Simulation summary

PdLi2H2 in I4/mmm, #139 | r²SCAN | cell volume per atom: 9.8 Å³ per atom
IrBiS3 in R-3, #148 | r2SCAN+rVV10 | net magnetic moment μ: 0.00 μ_B/atom
YNiRh2Si2 in Imma | r2SCAN+rVV10 | cell volume per atom: 14.9 Å³ per atom
LuRh2Sn in Fm-3m | r²SCAN | ΔHf: -0.86 eV atom⁻¹
ZrHfCu2Se4 in Fmm2, #42 | r²SCAN | cell volume per atom: 24.0 Å³ per atom
AgLi10N3 in P-6m2, #187 | r2SCAN+rVV10 | cell volume per atom: 12.7 Å³ per atom
VSb2 in I4/mcm, #140 | PBEsol | basal-plane resistivity due to electron-phonon scattering at 300 K: 65.38 μΩ-cm | phonon-induced electrical resistivity in the c direction at 300 K: 53.21 μΩ-cm | electron-phonon coupling constant λ: 0.588 | electron mean free path λ (300 K): 2.870 nm
wurtz-kesterite ZnCu2SiSe4 | r²SCAN | density ρ: 5.27 g cm⁻³ | cohesive energy of the solid: 3.50 eV atom⁻¹ [experiment: ZnCu2SiSe4 (orthorhombic, Pmn21): density = 5.22 g/cm³ (experimental density)]
RhPdH2 in P4/nmm | PBEsol | ΔHf: -0.09 eV atom⁻¹
GaInSb2 in C222 | SevenNet-l3i5 (machine-learned potential) | lowest ω_opt(Γ) (< 0 if imaginary): 30.03 1/cm
β-Li3Sb | PBEsol | lattice parameter a: 6.487 Å | density ρ: 3.470 g cm⁻³ | mean distance to the closest neighbouring atom: 2.809 Å | minimum distance from Sb to its nearest neighbors: 2.809 Å | longest center-to-vertex distance in the Sb coordination polyhedron: 2.809 Å [experiment: a = 6.572 Å (β, BiF3 type, low-temperature phase, below 923 K), density = 3.29 g/cm³ (β)]
ZnK4PF3 in P63/mmc, #194 | r2SCAN+rVV10 with independent particles and HSE06's gap | high-frequency dielectric constant ε∞ in the independent-particle approximation: 3.56 | polarization anisotropy of the absorption onset: 2.58 eV | theoretical maximum solar cell efficiency for a film 500 nm thick: 13.2 % | α(589 nm): 0.33 per μm
FeTiF6 in P-1 | a test of r2SCAN+U's magnetic order (no splitting calculated) | HSE06 mean altermagnetic band splitting: 0.000 eV
CuCa2H5 in I4mm, #107 | r²SCAN | cell volume per atom: 10.6 Å³ per atom
ZnKAs in P63/mmc, #194 | PBEsol | cell volume per atom: 25.8 Å³ per atom [experiment: volume = 26.43 Å³/atom (diffraction)]
Sr2Ti2Sb2OF2 in I4/mmm, +0.5% biaxial strain in the (001) plane | PET-OMat-S (machine-learned potential) | strain energy Es: 0.520 meV per atom | direction-averaged in-plane stress σip (positive for tension): 0.789 GPa